Task: estimate the DFT-r2SCAN result for BaLaZrN3 (P21/m).
Answer: bulk over shear modulus 2.13, longitudinal sound speed 5.21 km/s, transverse sound speed 2.80 km/s, mean sound speed 3.13 km/s, Debye temperature 357 K and minimum lattice thermal conductivity 0.89 W/(m K)

Task: estimate the r2SCAN+rVV10 result for monoclinic YScC (P21/m).
Answer: plasma frequency 2.45 eV, rms Fermi velocity 3.32 ×10⁵ m/s, resistivity times mean free path 27.5 ×10⁻¹⁶ Ω m², lowest plasma frequency 1.62 eV, highest plasma frequency 2.80 eV and resistivity times mean free path along best axis 21.2 ×10⁻¹⁶ Ω m²

Task: estimate the DFT-PBEsol result for InAl2N3 (P3m1) (+2% uniaxial strain along [0001], other dimensions held).
Answer: computed band gap 0.96 eV

Q: What does revPBE give for cubic praseodymium arsenide (Fm-3m)?
A: The volume is 28.8 Å³ per atom.
Experiment gives PrAs (Fm-3m) a volume of 26.96 Å³/atom (diffraction).

Q: What does DFT-r2SCAN give for tetragonal NiIr2Ga3 (P4/mmm)?
A: The colour CIELAB (L*) is 74, the colour CIELAB (a*) is 4, the colour CIELAB (b*) is 6 and the colour CIELAB (C*) is 8.

Q: What does r2SCAN+SOC give for triclinic KBiCu2S3 (P-1)?
A: The valence spin splitting is 0.00 meV, the valence spin splitting coefficient α is 0.00 eV Å, the conduction spin splitting is 0.00 meV and the conduction spin splitting coefficient α is 0.00 eV Å.

Q: What does DFT-r2SCAN give for a dilute Mg solute in Y2RhSi2 (C2/m) (remark: it replaces Si)?
A: The heat of solution at saturation is 0.78 eV and the change of volume is 8.6 Å³ per solute atom.

Task: estimate the r2SCAN with HSE06 band edges result for H at an interstitial site in α-magnesium pyrovanadate.
Answer: zero phonon line (hole capture at charge 0) 2.85 eV, relaxation energy (hole capture at charge 0) 0.89 eV, mean phonon energy (hole capture at charge 0) 89 meV, lower bound on the Huang Rhys factor (hole capture at charge 0) 10.0, classical barrier to nonradiative capture (hole capture at charge 0) 1.09 eV and emission peak if radiative (hole capture at charge 0) 1.96 eV